DFT results

Ca2Sc2Si2O (space group I4/mmm) (at 300 K) was studied in r2SCAN, where its median mean free path Λ of thermal energy carriers equals 47 nm, its median phonon group velocity (heat-carrying modes) equals 4.0 km s⁻¹ and its median τ_ph (heat carriers) equals 9.5 ps. BaPd2Bi (space group Pmmn) was studied in r²SCAN+rVV10, where its Ba 5d contribution to N(E_F) in states per eV per Ba atom equals 0.41, its Pd 4d contribution to N(E_F) in states per eV per Pd atom equals 0.30, its Bi 6s contribution to N(E_F) in states per eV per Bi atom equals 0.026 and its Bi 6p contribution to N(E_F) in states per eV per Bi atom equals 0.56. Within r²SCAN+rVV10, Ag2PbRuBr8 (space group P2/m) is found to have a minimum Ru–Br interatomic distance of 2.47 Å, a minimum Ag–Br interatomic distance of 2.74 Å and a minimum Pb–Br interatomic distance of 3.00 Å. tantalum diarsenide (space group C2/m) was studied in r2SCAN, where its formation enthalpy equals -0.54 eV/atom. SmCuS2 (010) (space group P2_1/c) (Sm-terminated, with S beneath, from the bulk band edges) was studied in HSE06 (remark: 4f levels left out), where its surface EA equals 1.80 eV. PbRuTeO6 (space group P312) was studied in r²SCAN shifted to the HSE06 gap, where its calculated offset of the absorption onset above the band gap equals 0.01 eV, its photon energy hν at the 10 per micron onset of direct absorption equals 2.01 eV, its absorption coefficient at 589 nm from direct transitions equals 17 per μm and its ideal solar conversion efficiency of a 0.5 micron thick PV cell without phonon-assisted absorption equals 22.7 %. WS2(0001) with an YPd3(111) overlayer was studied in r²SCAN+rVV10 with HSE06 band edges (remark: this method failed a lab check: a barrier's change between two metals on one substrate), where its φ_Bn equals 0.53 eV and its φ_Bp equals 0.98 eV. Within r2SCAN, Co5Al3 (010) (space group Cmmm) (Co2Al2-terminated, with Co3Al beneath) is found to have a WF of 4.75 eV. A neutral Ca vacancy (5-fold site) in BaCa3Pd (space group I4mm) (25-atom cell, from the pure elements) was studied in HSE06 (remark: doubtful: it includes the strain energy of another functional's geometry), where its defect formation energy equals 0.83 eV. CoInTiS3 (space group P2_1/m) was studied in r²SCAN+rVV10, where its E above hull equals 87 meV per atom, its cohesive energy equals 4.58 eV/atom and its crystallographic density D_x equals 4.45 g/cm³. Within PBEsol, Ba3Fe2SnO9 (space group P-3m1) is found to have a K_0 of 154 GPa. Within r2SCAN, BaCu3V2O8(OH)2 (space group C2/m) is found to have a net spin moment of 0.00 μB per atom. Within r²SCAN+rVV10, SrSnOTe (space group Pnma) (at 300 K) is found to have a κ_L along a of 0.98 W m-1 K-1, a κ_lat (b axis) of 1.7 W m-1 K-1 and a lattice thermal conductivity κ_l in the c direction of 1.1 W m-1 K-1. Within HSE06+SOC, holes in BaPt(SO4)2 (space group C2/m) (remark: The holes are so heavy that they may hop rather than move in bands, which the calculation assumes) is found to have a peak thermoelectric power factor per relaxation time at 300 K of 10 ×10¹⁰ W/(m K² s), a peak thermoelectric power factor per relaxation time at 600 K of 10 ×10¹⁰ W/(m K² s) and a peak thermoelectric power factor per relaxation time at 900 K of 9.7 ×10¹⁰ W/(m K² s). Rb2NaMnBr6 (space group Fm-3m) was studied in r²SCAN+U+rVV10, where its magnetization equals 0.15 T and its DOS spin polarization at E_F equals 100 %. TaNb12Sb3 (space group Pmmm) was studied in r2SCAN, where its elastic constant C11 equals 317 GPa, its elastic constant C12 equals 107 GPa, its elastic constant C13 equals 109 GPa, its elastic constant C22 equals 324 GPa, its elastic constant C23 equals 111 GPa and its elastic constant C33 equals 316 GPa. Within HSE06, Ag2ScInS4 (space group I-4) is found to have a calculated energy gap of 2.61 eV. Within r2SCAN, Eu2Pt4AlSi3 (space group P-4m2) is found to have a DOS at E_F with SOC of 0.96 per eV per atom. BaMg2Ti2O7 (010) (space group Imm2) (O-terminated, with 2 Mg beneath, from the bulk band edges) was studied in HSE06, where its surface EA equals 2.92 eV. CdHg2ZnTeS3 (space group Amm2) was studied in PBEsol, where its volume per atom equals 25.7 Å³/atom. NbVNi (space group Imma) was studied in r2SCAN, where its (ρλ)_max (worst transport axis) equals 15.2 ×10⁻¹⁶ Ω m² and its current spin polarization equals 1 %. AuSnF (space group C2) was studied in HSE06, where its calculated energy gap equals 0.00 eV. Within HSE06+SOC, electrons as charge carriers in Rb2LiAlBi2 (space group Ibam) is found to have a peak thermoelectric power factor per relaxation time at 300 K of 21 ×10¹⁰ W/(m K² s), a peak thermoelectric power factor per relaxation time at 600 K of 44 ×10¹⁰ W/(m K² s) and a peak thermoelectric power factor per relaxation time at 900 K of 59 ×10¹⁰ W/(m K² s). Within vdW-DF-cx, zinc metavanadate (110) (space group Amm2) (slab thickness = 7.4 Å) is found to have a calculated energy gap of 2.02 eV. Experiment gives bulk ZnV2O6 (C2/m) a band gap of 2.09 eV (powder, diffuse reflectance). Within r²SCAN shifted to the HSE06 gap, Ac3Tc2O10 (space group C2/m) is found to have a n(0) of 2.77, an optical dielectric constant of 7.65, an optical constant n at 589 nm of 2.59, a static electronic birefringence of 0.721, a birefringence value (Δn) at λ = 589 nm of 0.281 and a photon energy hν at the 1 per micron onset of direct absorption of 1.06 eV. TaHf3C4 (space group Pm-3m) was studied in r2SCAN, where its calculated energy gap equals 0.00 eV. Sc2CuGeO5 (space group P3m1) was studied in revTPSS (remark: doubtful: it includes the strain energy of another functional's geometry), where its formation enthalpy equals -2.09 eV/atom. Within r²SCAN+rVV10 with HSE06 band edges, Te-site F (FTe) in Mg2TeSe (space group Cm) (under growth conditions most conducive to the defect, on the 2a site at (0.43, 0, 0.8)) is found to have a defect formation enthalpy with the Fermi energy at midgap of 1.28 eV. NaH4I (space group Immm) was studied in r²SCAN+rVV10, where its a-axis hole effective mass equals 0.45 m0 and its hole mass along the b-axis equals 2.0 m0. Ce2CoGa9Ge2 (space group P4/nmm) was studied in r2SCAN, where its g(E_F) equals 0.53 per eV per atom. silicon(IV) selenide (space group P2_1/c) was studied in HSE06, where its calculated smallest valence-to-conduction band separation at the same k-point equals 3.09 eV and its bandgap calculated with spin–orbit coupling (SOC) equals 3.07 eV. In the lab, SiSe2 (phase not stated) shows a band gap of 2.4 eV. Y2PdSb2 (space group P63mc) was studied in r²SCAN+rVV10, where its K_0 equals 82 GPa.